We ran r2SCAN meta-GGA on Sc₂IrAl₈ (space group P4/mmm, No. 123) and found that its ΔH_f is -0.61 eV/atom.
When ScTa2Al4 (space group I4/mmm) is calculated with r2SCAN meta-GGA, the shear elastic modulus is 90.7 GPa, the Young's modulus E is 222 GPa, the negative ratio of transverse to axial strain is 0.22, the ρ_calc is 6.92 g/cm³, the bulk modulus under hydrostatic loading is 132 GPa and the universal anisotropy factor A_U is 0.32.
We ran r²SCAN+rVV10 on ZnSiAsP (space group Cc, No. 9) and found that its ΔH_f is -0.33 eV/atom.
When amorphous N36C35Si29 at 2.783 g/cm³ is calculated with r²SCAN+rVV10 (remark: a learned potential made the glass), the pressure is -3.1 GPa.
When Na₂TeI₆ (space group R3̄, No. 148) is calculated with PET-OMat-S+D3(BJ) (machine-learned potential), the ΔH_f is -0.96 eV/atom.
We ran r2SCAN meta-GGA on a (001)-oriented Hf₂CoGe₂ surface (space group C2/m, No. 12) (treated as non-magnetic) and found that its work function Φ is 3.95 eV.
We ran Boltzmann equation in r²SCAN on BeB2O4 (space group R-3) (temperature: 300) and found that its directionally averaged lattice thermal conductivity κ_L at room temperature from the r2SCAN phonon BTE is 97.14 W/m-K, its lattice thermal conductivity along the least conductive direction at room temperature (BTE, r2SCAN) is 81.20 W/m-K, its lattice thermal conductivity anisotropy ratio κ_max/κ_min at room temperature (BTE, r2SCAN) is 1.59, its r2SCAN BTE mode-averaged phonon linewidth normalized by frequency at room temperature is 0.22 % and its proportion of κ_L due to wave-like phonon tunnelling at room temperature (Boltzmann equation, r2SCAN) is 1.15 %.
When HfSe (space group R3̄m, No. 166) is calculated with rev-vdW-DF2, the average volume per atom is 23.7 Å^3/atom.
We ran PET-MAD-S 1.6 (machine-learned potential) on Y₄PtGa₃ (space group Imm2, No. 44) (at a pressure of 1.5 GPa) and found that its average volume per atom is 23.0 Å^3/atom.
When chromium uranate (space group Pbcn, No. 60) (T = 300 K) is calculated with r²SCAN+U, the a-axis lattice thermal conductivity is 13 W/m-K, the LTC along the b-axis is 7.3 W/m-K and the c-axis lattice thermal conductivity is 12 W/m-K.
When SrPdAu₁₁ (space group C2/m, No. 12) is calculated with r2SCAN meta-GGA, the ε″ (interband, 0.5 eV) is 62, the ε″ (interband, 0.75 eV) is 50, the ε″ (interband, 1 eV) is 42, the ε″ (interband, 1.25 eV) is 27, the ε″ (interband, 1.5 eV) is 17 and the ε″ (interband, 2 eV) is 12.
When Ca₂Rh₅AlP₂ (space group P4/mbm, No. 127) is calculated with r2SCAN meta-GGA, the Rh 4d orbital occupancy per atom is 8.4, the DOS-weighted average of E − E_F over occupied Rh 4d states is -3.01 eV, the Al 3p orbital occupancy per atom is 2.3, the DOS-weighted average of E − E_F over occupied Al 3p states is -3.12 eV, the P 3p orbital occupancy per atom is 3.5 and the DOS-weighted average of E − E_F over occupied P 3p states is -5.66 eV.
We ran r2SCAN meta-GGA on a (211)-oriented Er₅Mg₂₄ surface (space group I4̄3m, No. 217) (Mg-terminated, with 2 Mg and 2 Mg beneath) and found that its work function Φ is 3.59 eV.
When Gd₂HgS₄ (space group Fd3̄m, No. 227) is calculated with HSE06 hybrid DFT, the computed direct band gap is 1.17 eV and the computed band gap in the presence of spin-orbit coupling is 1.12 eV.
We ran r2SCAN meta-GGA on Dy₂OS₂ (space group P2₁/c, No. 14) (T = 300 K) and found that its phonon thermal conductivity is 3.8 W/m-K, its κ_lat without phonon-isotope scattering is 3.8 W/m-K, its κ_L at 100 nm grain size is 2.5 W/m-K, its lattice component of thermal diffusivity is 2.0 mm²/s, its C_V per unit volume is 1.92 MJ/(m³ K) and its heat-capacity-weighted anharmonic linewidth-to-frequency ratio in percent is 1.5.
We ran mBEEF on carbon dioxide (space group P4₂/mnm, No. 136) (remark: doubtful) and found that its harmonic average of the effective mass of holes over crystal directions is 3.127 mₑ.
When CsLa₂Ir₂Si₇ (space group Cmcm, No. 63) is calculated with DFT (PBEsol), the shear elastic modulus is 30 GPa and the Young's modulus E is 72 GPa.
We ran HSE06 hybrid DFT on ScAgGa (space group P-6m2) (+1.5% uniaxial strain along [1-100]) and found that its average DOS within approximately ±0.2 eV of the Fermi level is 0.499 states/eV per atom, its average electron speed at the Fermi level is 5.547 10⁵ m/s, its energy relative to the unstrained structure is 2.014 meV atom⁻¹ and its applied uniaxial stress (σ > 0 for tension) is 2.210 GPa.
We ran r2SCAN meta-GGA on CaScPt (space group Pnma, No. 62) and found that its spectral reflectance R(λ) at 450 nm is 32 %, its spectral reflectance R(λ) at 550 nm is 49 %, its spectral reflectance R(λ) at 633 nm is 53 % and its spectral reflectance R(λ) at 650 nm is 55 %.
When 2H-CuAlO2 (space group P63/mmc) is calculated with vdW-DF-C09, the average electron effective mass is 0.66 mₑ.
In the lab, MnRu2Sb (Fm-3m) shows an ordered moment of 4.4 μB (for Mn, neutron diffraction). We ran WC on full-Heusler MnRu₂Sb and found that its average DOS within approximately ±0.2 eV of the Fermi level is 0.670 states/eV per atom, its average electron speed at the Fermi level is 2.743 10⁵ m/s, its spin polarization near the Fermi level is 95.10 % and its highest spin magnetic moment among all atomic sites is 3.444 μ_B.
When C₁₄H₁₈Cl₂N₂ (space group C2, No. 5) is calculated with r²SCAN+rVV10, the ΔH_f is -0.19 eV/atom.
We ran r2SCAN meta-GGA on W3Mn8Al (space group P3m1) and found that its principal component of the electric field gradient at the aluminum site is -0.86 ×10²¹ V/m², its η of the EFG at Al is 0.71, its Al quadrupolar coupling constant C_Q (absolute value) is 3.05 MHz and its Al NQR frequency ν_NQR (highest line) is 0.846 MHz.
When NbMo₂S₃Se₃ (space group P3m1, No. 156) (-0.5% [11̄00] uniaxial strain) is calculated with r²SCAN+D3(BJ), the average volume per atom is 19.5 Å^3/atom.